Crystal  Space group  System  Theory  Volume [Å³/atom]  experimental value
tetragonal FeCo₂In  P4/mmm, no. 123  -  LDA  12  FeCo2In (Fm-3m): volume 11.67 Å³/atom (diffraction)
monoclinic La₂CuP₂O  C2/m, no. 12  (001) biaxial strain, ε = -1.5%  r2SCAN  20  -
Zn3Cd3S4Se2  P1  -  HSE06  24  -
triclinic WZn₃As₄  P1̄, no. 2  -  r²SCAN+rVV10  18  -